Simulation summary

wurtzite lithium iodide / GW (G0W0 from r2SCAN) / calculated band gap 6.8 eV [measured: LiI (P63mc): optical gap 6.12 eV (film, exciton spectrum)]